Simulation summary

crystal	symmetry	system	method	remark	result	measured
Nb1 Si4 Ti2 V1	Pmmm, No. 47	-	DFT (r2SCAN)	-	volume 14.4 Å³/atom	-
Sr2RhPt3Si4	P-4m2	-	DFT (r2SCAN)	-	volume 18.0 Å³/atom	-
Sr2CdBi2	Cmc21	-	DFT-PBEsol	doubtful: the gap is so narrow that the bands may be crossed or inverted	calculated band gap 0.05 eV	-
Ag1 P15	P1̄, No. 2	point defect Ge_P, Wyckoff position 2i (0.37, 0.55, 0.63), at the chemical potential limit that most favours the defect	r²SCAN+rVV10 with HSE06 band edges	-	formation energy with Fermi level in mid gap 0.41 eV	-
F4 Fr1 Rh1	C2/c, No. 15	-	DFT (r2SCAN)	-	hole mass (along b) 4.1 m_e; hole mass (along c) 4.2 m_e; hole mass (normal to the bc plane) 10 m_e	-
S4 Te3 Y4	C2/m, No. 12	-	r²SCAN+rVV10 shifted to the HSE06 gap	-	refractive index at 589 nm (along b) 2.83; refractive index at 589 nm (at 50° from a) 2.95; refractive index at 589 nm (at 37° from c) 4.20	-
O7 Pd1 S2	P2₁/c, No. 14	-	hybrid DFT (HSE06)	-	calculated band gap 3.02 eV	-
alpha-SnS	Pnma	at 3 GPa	r²SCAN-L	-	calculated band gap 0.81 eV	SnS (orthorhombic (GeS-type, Pnma)) at ambient pressure: band gap 1.09 eV (single crystal, 300 K, optical absorption)